| formula | space group | system | functional | remark | result | lab value |
|---|---|---|---|---|---|---|
| F<sub>13</sub>RbSb<sub>4</sub> | I4/m, tetragonal | - | r2SCAN+rVV10 | - | shortest Sb–F bond length 1.93 Å; d<sub>NN</sub>(F–F) 2.75 Å; shortest Rb–F bond length 2.80 Å | - |
| MnRuZn<sub>2</sub> | P4/mmm, tetragonal | - | r2SCAN | - | calculated electronic band gap 0.0 eV | - |
| EuHP4O12 | P-1 | - | r2SCAN | - | V/N 13 Å^3/atom | volume = 13.01 Å³/atom (diffraction) |
| CaPt3Al5 | Cmcm | - | r2SCAN | - | width of the hyperbolic frequency range 0.00 eV; mean interband ε″ (800–2500 nm) 38 | - |
| Y2Au on Ga2AsP(110) | - | - | r2SCAN with HSE06 band edges | this method failed its lab check | electron injection barrier 0.87 eV; hole injection barrier 0.94 eV | - |
| SSeZn<sub>2</sub> | R3m, rhombohedral | Li<sub>Zn</sub> defect, 3a site at (0, 0, 0.49) | r2SCAN with HSE06 band edges | - | trap level E<sub>t</sub> − E<sub>v</sub> (0/−1) 0.10 eV; trap depth E<sub>c</sub> − E<sub>t</sub> (0/−1) 2.51 eV | - |
| CrSbSe<sub>2</sub> | R-3m, rhombohedral | 121Sb Mössbauer spectrum | r2SCAN | - | Sb isomer shift δ (vs. InSb) -5.38 mm/s; Sb quadrupole coupling constant -10.08 mm/s; antimony electric field gradient (V<sub>zz</sub>) 23.0 ×10²¹ V/m²; η of the EFG at Sb 0.00 | - |
| ClH<sub>3</sub>Pu<sub>2</sub> | P-3m1, trigonal | - | r2SCAN | - | net spin moment 0.0 μ_B/atom | - |
| Na<sub>3</sub>O<sub>8</sub>RuSc<sub>3</sub> | R-3m, rhombohedral | - | r2SCAN | - | hole eff. mass (ab plane) 4.5 m₀; effective hole mass along the crystallographic c axis 8.8 m₀ | - |
| HfSb<sub>6</sub>Y<sub>5</sub> | C2/m, monoclinic | - | r2SCAN+rVV10 | - | worst-axis ρ<sub>0λ</sub> 38.9 ×10⁻¹⁶ Ω m² | - |
| YMgRh2 | P4/mmm | - | r2SCAN | - | shear modulus 51.4 GPa; Young's modulus (Y) 135 GPa; Poisson's ratio 0.31; crystal density 7.64 g/cm^3; modulus of hydrostatic compression 119 GPa; elastic anisotropy index Aᵁ 0.15 | - |
| Ag<sub>4</sub>AuBa<sub>2</sub>Zn<sub>3</sub> | P-4m2, tetragonal | - | r2SCAN | - | shortest Ag–Zn bond length 2.63 Å; shortest Ag–Au bond length 2.77 Å; shortest Ba–Au bond length 3.49 Å | - |
| CuIn<sub>2</sub>Se<sub>4</sub> | I-4, tetragonal | - | Meep, on r2SCAN+rVV10 | - | polarization extinction ratio (PER) of the wire grid at 365 nm 12.5 dB; wire-grid polarizer transmittance at 365 nm 75 % | - |
| GdPPt | P-6m2, hexagonal | V<sub>Pt</sub><sup>0</sup> defect, μ_Pt at the Pt-rich limit | r2SCAN | - | formation energy before geometry optimization 1.92 eV; total moment difference (final − initial) -0.1 μB | - |
| IrK<sub>3</sub>O<sub>6</sub>Sr<sub>2</sub> | C2/m, monoclinic | - | r2SCAN | - | effective mass of holes in the b direction 11 m₀; effective hole mass along a direction tilted 13° from the normal to the b–c plane 18 m₀ | - |
| Sc6C2Sb3 | I4/mmm | - | r2SCAN | - | unscreened intraband plasma energy 1.78 eV; lowest bare plasma energy over all polarisations 0.77 eV; lowest volume plasmon energy E<sub>p</sub> 15.90 eV; solar absorptivity of the opaque material 60 %; visible light transmittance of a 10 nm film 33 %; width of the hyperbolic frequency range 0.00 eV | - |
| Heusler Pd2HfAl | Fm-3m | - | HSE06, corrected for spin-orbit coupling | - | formation energy -0.9 eV/atom | - |
| glassy TiO<sub>2</sub> | - | Al<sub>i</sub> defect, site-averaged, E<sub>F</sub> at VBM, μ_Al from fcc Al | r2SCAN | the same calculation in HSE06 failed its lab check; a learned potential made the glass | E<sub>f</sub> (q = +3) -10.41 eV; E<sub>f</sub> (q = +2) -7.66 eV; E<sub>f</sub> (q = +1) -4.81 eV | - |
| MnSe<sub>4</sub>Te | C2/m, monoclinic | - | r2SCAN+rVV10 | - | manganese site moment 3.42 μB; tellurium site moment 0.03 μB | - |
| CsGdAuTe3 | Cmcm | - | r2SCAN+rVV10 | - | cesium electric field gradient (V<sub>zz</sub>) 4.91 ×10²¹ V/m²; η of the EFG at Cs 0.46; absolute value of the nuclear quadrupole coupling constant of cesium 0.407 MHz; highest zero-field quadrupole resonance frequency of the Cs nuclei 0.085 MHz; gadolinium electric field gradient (V<sub>zz</sub>) -6.14 ×10²¹ V/m²; η of the EFG at Gd 0.69 | - |
| LaAgBiO | P4/nmm | - | r2SCAN | - | CIE L* 54; CIELAB a* (+ red, − green) 8; b* -23; C* (CIELAB color) 24 | - |
| alpha-ThC2 | C2/c | - | r2SCAN | - | shear modulus 51.8 GPa; Young's modulus (Y) 136 GPa; Poisson's ratio 0.32; crystal density 9.05 g/cm^3; modulus of hydrostatic compression 122 GPa; elastic anisotropy index Aᵁ 2.1 | density = 9 g/cm³ (monoclinic, 298 K) |
| Ac<sub>2</sub>FN | R-3m, rhombohedral | (0001) surface plane | RPBE | - | E<sub>ads</sub>(N) from RPBE -1.33 eV | - |
| Xe | P6<sub>3</sub>/mmc, hexagonal | under 1.5 GPa pressure | r2SCAN+D3(BJ) | without LO-TO splitting | highest-frequency Γ mode without LO–TO splitting 72 cm-1 | - |